First-principles data

r2SCAN gives α-Cs$_{2}$MoO$_{4}$ (space group No. 62) an upper limit of the phonon spectrum of 908 1/cm, a highest LO phonon frequency at Γ of 908 1/cm, an average phonon frequency of 279 1/cm, a Debye temp. (from avg. phonon frequency) of 534 K, a widest phononic band gap of 482 1/cm and a zero-point energy of 51.8 meV atom⁻¹.
r2SCAN gives monoclinic MgMn$_{2}$S$_{4}$ (space group No. 10) an upper limit of the phonon spectrum of 382 1/cm, a highest LO phonon frequency at Γ of 382 1/cm, an average phonon frequency of 220 1/cm, a Debye temp. (from avg. phonon frequency) of 422 K, a widest phononic band gap of 0 1/cm and a zero-point energy of 40.9 meV atom⁻¹.
r2SCAN predicts that rhombohedral Zr$_{3}$TiN$_{4}$ (space group No. 166) has an upper limit of the phonon spectrum of 539 1/cm, an average phonon frequency of 340 1/cm, a Debye temp. (from avg. phonon frequency) of 653 K, a widest phononic band gap of 177 1/cm, a zero-point energy of 63.3 meV atom⁻¹ and a heat capacity per unit mass at constant volume and 298 K of 0.415 J g⁻¹ K⁻¹.
r2SCAN+rVV10 gives Ge2Se3S (space group Cm) an upper limit of the phonon spectrum of 415 1/cm, a highest LO phonon frequency at Γ of 415 1/cm, an average phonon frequency of 177 1/cm, a Debye temp. (from avg. phonon frequency) of 339 K, a widest phononic band gap of 46 1/cm and a zero-point energy of 32.9 meV atom⁻¹.
r2SCAN gives orthorhombic LiO$_{2}$ (space group No. 61) (remark: may be too low, without LO-TO splitting) an upper limit of the phonon spectrum of 1233 1/cm.
r2SCAN predicts that tetragonal Mg$_{2}$TiO$_{4}$ (space group No. 91) has an upper limit of the phonon spectrum of 782 1/cm, a highest LO phonon frequency at Γ of 782 1/cm, an average phonon frequency of 404 1/cm, a Debye temp. (from avg. phonon frequency) of 774 K, a widest phononic band gap of 0 1/cm and a zero-point energy of 75.1 meV atom⁻¹.
r2SCAN+rVV10 gives 4H-SnSe$_{2}$ (space group No. 186) an upper limit of the phonon spectrum of 259 1/cm, an average phonon frequency of 138 1/cm, a Debye temp. (from avg. phonon frequency) of 264 K, a widest phononic band gap of 0 1/cm, a zero-point energy of 25.6 meV atom⁻¹ and a heat capacity per unit mass at constant volume and 298 K of 0.259 J g⁻¹ K⁻¹. Experiment gives SnSe2 (1T, CdI2-type, P-3m1) a Debye temperature of 180 K (powder, calorimetric, low-temperature heat capacity).
r2SCAN+rVV10 gives BaPtAs (space group P213) an upper limit of the phonon spectrum of 238 1/cm, an average phonon frequency of 118 1/cm, a Debye temp. (from avg. phonon frequency) of 226 K, a widest phononic band gap of 73 1/cm, a zero-point energy of 22.0 meV atom⁻¹ and a heat capacity per unit mass at constant volume and 298 K of 0.177 J g⁻¹ K⁻¹. As measured, BaPtAs (P63/mmc) has a Debye temperature of 213 K (calorimetric, low-temperature specific heat).
r2SCAN+U gives triclinic CoVO$_{3}$ (space group No. 2) an upper limit of the phonon spectrum of 772 1/cm, a highest LO phonon frequency at Γ of 771 1/cm, an average phonon frequency of 371 1/cm, a Debye temp. (from avg. phonon frequency) of 711 K, a widest phononic band gap of 0 1/cm and a zero-point energy of 68.9 meV atom⁻¹.
r2SCAN gives Sr2Sn (space group Pnma) an upper limit of the phonon spectrum of 148 1/cm, a highest LO phonon frequency at Γ of 148 1/cm, an average phonon frequency of 91 1/cm, a Debye temp. (from avg. phonon frequency) of 175 K, a widest phononic band gap of 0 1/cm and a zero-point energy of 16.9 meV atom⁻¹.
r2SCAN gives tetragonal MgZnS$_{2}$ (space group No. 122) an upper limit of the phonon spectrum of 408 1/cm, a highest LO phonon frequency at Γ of 408 1/cm, an average phonon frequency of 231 1/cm, a Debye temp. (from avg. phonon frequency) of 443 K, a widest phononic band gap of 12 1/cm and a zero-point energy of 42.9 meV atom⁻¹.
r2SCAN gives Ca2Mn2O2SeS (space group Cm) an upper limit of the phonon spectrum of 585 1/cm, a highest LO phonon frequency at Γ of 585 1/cm, an average phonon frequency of 235 1/cm, a Debye temp. (from avg. phonon frequency) of 450 K, a widest phononic band gap of 36 1/cm and a zero-point energy of 43.7 meV atom⁻¹.
r2SCAN+rVV10 predicts that orthorhombic Ba$_{2}$MgBiSb (space group No. 36) has an upper limit of the phonon spectrum of 241 1/cm, a highest LO phonon frequency at Γ of 236 1/cm, an average phonon frequency of 103 1/cm, a Debye temp. (from avg. phonon frequency) of 198 K, a widest phononic band gap of 23 1/cm and a zero-point energy of 19.2 meV atom⁻¹.
r2SCAN predicts that orthorhombic SrCeO$_{3}$ has an upper limit of the phonon spectrum of 657 1/cm, an average phonon frequency of 247 1/cm, a Debye temp. (from avg. phonon frequency) of 475 K, a widest phononic band gap of 169 1/cm, a zero-point energy of 46.0 meV atom⁻¹ and a heat capacity per unit mass at constant volume and 298 K of 0.393 J g⁻¹ K⁻¹.
r2SCAN+U gives CaMnFeF6 (space group P42nm) an upper limit of the phonon spectrum of 509 1/cm, a highest LO phonon frequency at Γ of 509 1/cm, an average phonon frequency of 245 1/cm, a Debye temp. (from avg. phonon frequency) of 470 K, a widest phononic band gap of 0 1/cm and a zero-point energy of 45.6 meV atom⁻¹.
r2SCAN+rVV10 gives monoclinic Al$_{3}$AsSe$_{3}$ (space group No. 8) an upper limit of the phonon spectrum of 452 1/cm, a highest LO phonon frequency at Γ of 449 1/cm, an average phonon frequency of 220 1/cm, a Debye temp. (from avg. phonon frequency) of 422 K, a widest phononic band gap of 61 1/cm and a zero-point energy of 40.9 meV atom⁻¹.